Al (Fm3̄m) by r²SCAN → superconducting London penetration depth 19 nm, ξ 4900 nm, phonon-enhanced Sommerfeld coefficient 1.2 mJ/(K² mol of formula units), spin-summed density of states at the Fermi energy 0.38 per eV per atom, unscreened plasma frequency 12.4 eV, Fermi velocity v_F (rms) 1.57 ×10⁶ m/s; vs experiment: Sommerfeld coefficient = 1.35 mJ/(mol K²) (from the low-temperature heat capacity), plasma energy = 14.76 eV (Drude fit to measurements, epsilon infinity taken as 1)